Calculated properties

| crystal | space group | system | experiment | theory | remark | result |
|---|---|---|---|---|---|---|
| GaAl2N3 | Cc | - | GaAl2N3 (alloy, P63mc): band gap = 4.87 eV (film, optical transmittance and reflectance) | hybrid DFT (HSE06) | - | calculated bandgap 4.56 eV |
| Ge5STe4 | Imm2, orthorhombic | (1 0 0) slab, Ge5STe4-terminated, with Ge5STe4 beneath | - | r2SCAN+rVV10 | - | workfunction 4.63 eV |
| In2N2Ti3V | P3m1, trigonal | - | - | r2SCAN + SOC | - | μ_orb of V (spins ∥ [0.50 1 0.07]) -0.015 μB |
| Cu2Ge2La3Ni2Si2 | Immm, orthorhombic | - | - | DFT (r2SCAN) | - | Re(ε) at 633 nm 2.0; optical dielectric constant (imaginary part, 633 nm) 13 |
| Ag4ScSr2YZn2 | C222, orthorhombic | - | - | DFT (r2SCAN) | - | lowest zone-center optical phonon frequency (negative if imaginary) 21.77 cm-1 |
| Cr2NPt | Pmmn, orthorhombic | - | - | DFT (r2SCAN) | - | N-site V_zz -1.30 ×10²¹ V/m²; η of the EFG at N 0.35; magnitude of C_Q(N) 0.645 MHz; max. NQR freq. (N) 0.539 MHz |
| SrPoO3·H2O | P21/c, monoclinic | - | - | r2SCAN+rVV10 | - | average volume of strontium atoms by Bader partitioning 17.1 Å3; average volume of polonium atoms by Bader partitioning 20.9 Å3; average volume of oxygen atoms by Bader partitioning 16.7 Å3; average volume of hydrogen atoms by Bader partitioning 1.4 Å3 |
| Ag2AlBaMg | I-4m2, tetragonal | - | - | DFT (PBEsol) | - | lowest zone-center optical phonon frequency (negative if imaginary) 79.18 cm-1; ab-plane electron-phonon resistivity at 300 K 15.76 micro-ohm cm; phonon contribution to the c-axis resistivity at 300 K 36.58 micro-ohm cm; total EPC strength λ 0.375; electronic mean free path at T = 300 K 7.879 nm |
| INpO | P4/nmm, tetragonal | - | - | r2SCAN+rVV10 | - | net spin moment 0.00 μB per atom |
| Hg4BeSe5 | I-4 | - | - | r2SCAN+rVV10 | - | DOS effective mass m_d* of the conduction band 0.023 m0; effective density of states in the conduction band at 300 K 8.9e+16 cm⁻³; energy offset of the second conduction band from the first 2.92 eV; hole mass 0.68 m0; m_dh* 1.4 m0; effective density of states at the valence band edge at 300 K 4.2e+19 cm⁻³ |
| SrCu2O2 | I41/amd | +1.5% biaxial strain in the (110) plane, other dimensions held | unstrained SrCu2O2 (I41/amd): band gap = 3.3 eV | WC | - | calculated bandgap 1.69 eV |
| Br6Cl2Os | P21/c, monoclinic | - | - | r2SCAN+rVV10 | - | intralayer electron effective mass 1.5 m0; DOS effective mass m_d* of the conduction band 3.5 m0; effective density of states in the conduction band at 300 K 1.7e+20 cm⁻³; energy of the next same-spin conduction band above the lowest conduction band 0.10 eV; hole mass 2.7 m0; hole effective mass parallel to the layers 1.8 m0 |
| Au7Li | I4/mmm, tetragonal | - | - | DFT (LDA) | - | density of electronic states g(E) within roughly 0.2 eV on either side of the Fermi level 0.271 states/eV per atom |
| Ge3Ir4La2Pd | P-4m2, tetragonal | - | - | DFT (r2SCAN) | - | worst-axis resistivity scaling figure of merit ρ_0 × λ 64.7 ×10⁻¹⁶ Ω m² |
| Mg2Sn2Sr | I4/mmm, tetragonal | - | - | DFT (PBEsol) | - | lowest zone-center optical phonon frequency (negative if imaginary) 41.38 cm-1; ab-plane electron-phonon resistivity at 300 K 54.57 micro-ohm cm; phonon contribution to the c-axis resistivity at 300 K 60.43 micro-ohm cm; total EPC strength λ 0.568; electronic mean free path at T = 300 K 5.891 nm |
| In2IrPt2Sc5 | P4/mbm, tetragonal | - | - | DFT (r2SCAN) | - | width of the hyperbolic frequency range 0.00 eV; average interband contribution to Im(ε) in the 800–2500 nm range 43 |
| CN3Sc8 | R-3m, rhombohedral | - | - | DFT (r2SCAN) | - | rigidity modulus 60.8 GPa; elastic modulus 152 GPa; ν 0.25; theoretical density 3.50 g cm⁻³; bulk modulus B 101 GPa; A^U 1.7 |
| AlC4Sc8 | I4/m, tetragonal | - | - | DFT (r2SCAN) | - | mean atoms-in-molecules (AIM) charge on Sc 1.46 e; mean atoms-in-molecules (AIM) charge on Al -2.06 e; mean atoms-in-molecules (AIM) charge on C -2.41 e |
| SV2Zr | Cmcm, orthorhombic | in the ZrTi2S lattice | - | hybrid DFT (HSE06) | - | calculated bandgap 0.00 eV |
| Cu4GaTe5 | R3m, rhombohedral | - | - | r2SCAN+rVV10 | - | total DOS at the Fermi energy calculated with SOC 0.52 per eV per atom |
| SbSc2Se | Pmmn, orthorhombic | (0 1 2) slab | - | DFT (r2SCAN) | - | γ_surf 0.91 J/m^2 |
| MnRh2Zr3 | Cmmm, orthorhombic | - | - | DFT (r2SCAN) | - | net spin moment 0.40 μB per atom |
| HfMgSc | P4/nmm, tetragonal | - | - | DFT (r2SCAN) | - | plasma frequency ω_p 3.17 eV; rms electron group velocity at E_F 3.61 ×10⁵ m/s; λ × ρ_0 19.1 ×10⁻¹⁶ Ω m²; lowest plasma frequency ω_p 1.80 eV; highest plasma frequency ω_p in any direction 3.67 eV; resistivity scaling figure of merit ρλ for the best axis 14.1 ×10⁻¹⁶ Ω m² |
| MgAu2Ga | P4/mmm | - | - | hybrid DFT (HSE06) | - | lowest zone-center optical phonon frequency (negative if imaginary) 35.57 cm-1 |
| BCo2NiY | P4/mmm, tetragonal | - | - | DFT (r2SCAN) | - | density of states at the Fermi level 0.16 per eV per atom |
| Hg2MnTe3 | P3m1, trigonal | - | - | r2SCAN+rVV10 | - | m_e* 0.05 m0 |
| BaNaP | P-62m, hexagonal | conduction-band electrons | - | r2SCAN + SOC | - | highest power factor normalised by the relaxation time at 300 K 3.3 ×10¹⁰ W/(m K² s); highest power factor normalised by the relaxation time at 600 K 9.0 ×10¹⁰ W/(m K² s); highest power factor normalised by the relaxation time at 900 K 16 ×10¹⁰ W/(m K² s) |
| Fdd2 Y3Ge5(001) on Fm-3m Au(100) | - | - | - | r2SCAN+rVV10 | - | work of interfacial separation 2.57 J/m^2; shortest interatomic distance across the interface 2.53 angstrom; ΔΦ (film relative to the substrate) -0.771 eV |
| ScMg2Zr | P4/mmm | - | - | DFT (r2SCAN) | - | average interband contribution to Im(ε) in the 800–2500 nm range 28 |
| CeN6Sr2Ta2 | I4/mmm, tetragonal | - | - | DFT (r2SCAN) | - | rigidity modulus 79.2 GPa; elastic modulus 203 GPa; ν 0.28; theoretical density 7.71 g cm⁻³; bulk modulus B 153 GPa; A^U 0.51 |
| Rb2Se2 | P-62m, hexagonal | - | - | HSE06 + SOC | - | intrinsic Seebeck coefficient along the a axis at 900 K -642 μV/K; Seebeck tensor component S_cc at 900 K without doping -879 μV/K |
| chalcopyrite BCuSe2 | - | - | - | DFT (r2SCAN) | without LO-TO splitting | highest optical phonon frequency at Γ 579 cm-1 |